Laboratory data

## Rb2CdF4 (K2NiF4 type, I4/mmm, 14 atoms per cell)
Measured results
volume of the unit cell: 272 Å³

## SbI3 (BiI3 type, rhombohedral, R-3, 24 atoms per cell, hexagonal axes)
Measured results
volume of the unit cell: 1010 Å³

## NpN (NaCl type, Fm-3m, 8 atoms per cell)
Measured results
volume of the unit cell: 117 Å³

## FeAl2O4 (spinel, Fd-3m, 56 atoms per cell, 8% Fe on B site, X-ray diffraction)
Measured results
volume of the unit cell: 543 Å³

## Pu2C3 (Pu2C3 type, I-43d, Z = 8)
Measured results
volume of the unit cell: 536 Å³

## Hf2SnC (MAX phase, P63/mmc, 8 atoms per cell)
Measured results
volume of the unit cell: 137 Å³

## C7H6N4S3 (P21, 40 atoms per cell, 100 K, diffraction)
Measured results
volume of the unit cell: 460 Å³

## NaZn4H18SClO16 (P-3, Z = 2, diffraction)
Measured results
volume of the unit cell: 788 Å³